In3Al3P5Sb (Pm), In-site Mg (Mg(In)) (next to 3 P and 1 Sb), 1 in 6 by r²SCAN (remark: doubtful) → theoretical maximum gap around the Fermi energy 0.412 eV
Ba2ZrTiO6 (Fm-3m) by N12 → theoretical maximum gap around the Fermi energy 2.341 eV, theoretical energy gap between occupied and unoccupied states 2.341 eV [experiment: Ba2ZrTiO6 (alloy, Pm-3m): band gap = 3.3 eV (diffuse reflectance)]
Ba5Bi2OTe (P4/mmm) by HSE06 → theoretical maximum gap around the Fermi energy 0.998 eV, theoretical energy gap between occupied and unoccupied states 0.998 eV
Ge3Si5 (I-42m) by TASK → theoretical maximum gap around the Fermi energy 0.977 eV, theoretical energy gap between occupied and unoccupied states 0.977 eV
MgHgS2 (P1) by r²SCAN-L → theoretical maximum gap around the Fermi energy 1.321 eV, theoretical energy gap between occupied and unoccupied states 1.321 eV
LiZrRhSn (F-43m), neutral missing Sn atom (v(Sn)), 32-atom cell by rVV10 → theoretical maximum gap around the Fermi energy 0.663 eV, theoretical energy gap between occupied and unoccupied states 0.000 eV
CdSn3Zn2O6 (Pm), N substituting for O (site 3 of 6), 1 in 12 by HSE06+D3(BJ) → theoretical maximum gap around the Fermi energy 0.466 eV, theoretical energy gap between occupied and unoccupied states 0.000 eV
MgInF5 (C2/c), neutral Mg interstitial, 28-atom cell by HSE06 → theoretical maximum gap around the Fermi energy 3.649 eV, theoretical energy gap between occupied and unoccupied states 3.649 eV
Ga5AlN3P3 (Cm), neutral H at an interstitial site (H(i)), 36-atom cell by HSE06 → theoretical maximum gap around the Fermi energy 0.866 eV, theoretical energy gap between occupied and unoccupied states 0.000 eV
HgZn5S6 (P3m1), neutral Hg-on-Zn antisite defect (Hg(Zn)) (site 4 of 5), 48-atom cell by HISS → theoretical maximum gap around the Fermi energy 2.490 eV, theoretical energy gap between occupied and unoccupied states 2.490 eV
Ga4Al3N7 (Cm), Al-site Mn (Mn(Al)) (site 2 of 3), 16.7% Mn by PBEsol (remark: doubtful) → theoretical maximum gap around the Fermi energy 0.894 eV
LiNiSO4F (P-1), neutral O interstitial, 32-atom cell by r²SCAN → theoretical maximum gap around the Fermi energy 2.318 eV, theoretical energy gap between occupied and unoccupied states 2.318 eV